Simulation summary

compound & space group & system & functional & remark & result & experiment \\
\hline
AlMg$_{2}$CuSe$_{4}$ & I$\bar{4}$2m, #121 & Cu vacancy defect ($\mathrm{Vac_{Cu}}$) & DD-RSH-CAM & further charges may be stable & (0/-1) thermodynamic transition level above the valence band edge 1.62 eV; (0/-1) thermodynamic transition level below the conduction band edge 2.07 eV & - \\
ordered Ga$_{0.75}$Al$_{0.25}$Sb & Amm2, #38 & uniaxial strain ∥ [001]: +2.4% & SOGGA & - & E$_{strain}$ 2.884 meV atom⁻¹; σ (uniaxial, tension positive) 1.426 GPa & - \\
Ni$_{4}$YAs$_{2}$ & R$\bar{3}$m, #166 & - & DFT (r2SCAN) & - & electric field gradient V$_{zz}$ at Y -2.84 ×10²¹ V/m²; quadrupole asymmetry parameter for yttrium 0.00; electric field gradient V$_{zz}$ at As -4.44 ×10²¹ V/m²; quadrupole asymmetry parameter for arsenic 0.00; size of the As NMR quadrupolar coupling C$_{Q}$ 33.4 MHz; highest-frequency As NQR line 16.7 MHz & - \\
Au$_{3}$Pt$_{4}$ & R3, #146 & - & DFT (PBEsol) & - & formation enthalpy 0.06 eV/atom & - \\
KRbTl2O2 & Cm & - & hybrid DFT (HSE06) & - & wavenumber of the lowest-lying optical phonon at the Brillouin zone centre (negative if imaginary) 49.22 cm-1 & - \\
Ge3O4 & P21/c & - & rVV10 & - & mean atomic volume 13.7 A^3/atom & - \\
WAlO$_{4}$ & P$\bar{1}$, #2 & - & r²SCAN+U & - & volumetric mass density 7.74 g/cc & WAlO4 (C2/m): density = 7.69 g/cm³ (single crystal) \\
Na3Al2As3 & Cmcm & - & DFT (r2SCAN) & - & calculated energy band gap 1.83 eV & - \\
Ac$_{4}$GeSe$_{3}$ & R$\bar{3}$m, #166 & start: r²SCAN & G₀W₀@r²SCAN & - & G0W0 electron lifetime at 2 eV 4.6 fs; hot-electron inelastic mean free path at 2 eV calculated with G0W0 2.7 nm; hot-hole lifetime at 2 eV (G0W0) 3.8 fs; inelastic mean free path (IMFP) of 2 eV holes from G₀W₀ 0.62 nm; hot-electron inelastic mean free path at 5 eV calculated with G0W0 0.4 nm & - \\
BaMnIn2I6 & R3 & - & r²SCAN+U+rVV10 & - & Bader partial charge averaged over Ba sites 1.50 e; Bader partial charge averaged over Mn sites 1.24 e; Bader partial charge averaged over In sites 0.65 e; Bader partial charge averaged over I sites -0.67 e & - \\
Eu deposited on InAs(100) & - & - & r²SCAN with HSE06 band edges & this method failed a lab check: a barrier's change between two contacts on one III–V crystal; this method failed a lab check: a barrier's change between two nitrides or other such compounds on Si or Ge & barrier height Φ$_{Bn}$ -0.780 eV; barrier height Φ$_{Bp}$ 1.03 eV & - \\
HgAu$_{2}$GeS$_{3}$Se & Cm, #8 & - & DFT (r2SCAN) & - & mean atomic volume 24.3 A^3/atom & - \\
Ba$_{3}$SiO & C2/m, #12 & - & r²SCAN+rVV10 & - & calculated energy band gap 0.00 eV & Ba3SiO (orthorhombic inverse perovskite, Pnma): band gap = 0.62 eV (ceramic, 300 K, diffuse reflectance) \\
Sc$_{2}$TlCsBr$_{8}$ & R$\bar{3}$, #148 & - & r²SCAN+rVV10 shifted to the HSE06 gap & - & n$_{∞}$ 1.83; ε$_{∞}$ 3.34; index of refraction at 589 nm 1.88; long-wavelength birefringence 0.005; birefringence at 589 nm 0.006; V-number 23 & - \\
Sn$_{4}$Ni$_{3}$ & C2/m, #12 & (11$\bar{1}$) facet, without spin polarization & DFT (r2SCAN) & - & γ$_{surf}$ 1.07 J m-2 & - \\
FeLa$_{3}$O$_{6}$ & Cmc2$_{1}$, #36 & - & r²SCAN (on a learned potential's structures, which DFT didn't relax again where its forces were small, with any size correction from that potential's own relaxations) & here with no correction for the supercell's size & 3D O vacancy migration barrier 1.26 eV & - \\
CuBaO$_{2}$ & Cmcm, #63 & (010) facet, Ba-terminated, with 2 O beneath, from the bulk band edges & hybrid DFT (HSE06) & - & surface electron affinity 0.69 eV & - \\
AuAg$_{2}$Mg & I4/mmm, #139 & - & r²SCAN with the RPA's correction & - & RPA-corrected average energy of a set of vacancies 1.10 eV & - \\
Li2TlAsCl6 & R-3 & - & DFT (PBEsol) & - & C$_{13}$ 9.89 GPa; C$_{33}$ 28.49 GPa; C$_{44}$ 6.95 GPa; Poisson's ratio (Hill) 0.279; polycrystalline longitudinal sound velocity 3.105 km/s; transverse elastic wave velocity in the polycrystal 1.720 km/s & - \\
SnMgLa$_{6}$ & P4/mmm, #123 & - & DFT (r2SCAN) & - & formation enthalpy -0.29 eV/atom & - \\
ordered Hf$_{0.75}$Ti$_{0.25}$Fe & P4/mmm, #123 & - & DFT (r2SCAN) & - & density of states at the Fermi energy 0.23 per eV per atom & - \\
PbSi$_{5}$C$_{4}$Ge$_{2}$ & P3m1, #156 & - & PET-MAD-S 1.6 (machine-learned potential) & without LO-TO splitting & highest phonon wavenumber at q = 0 (without LO–TO splitting) 866 cm-1 & - \\
CrPd12Au3 & P4/mmm & - & DFT (r2SCAN) & - & density of states at the Fermi energy 1.32 per eV per atom & - \\
yavapaiite-type SrGeP$_{2}$O$_{8}$ & C2/m, #12 & uniaxial strain ∥ [010]: +1% & r²SCAN+D3(BJ)-ATM & - & calculated energy band gap 5.17 eV & - \\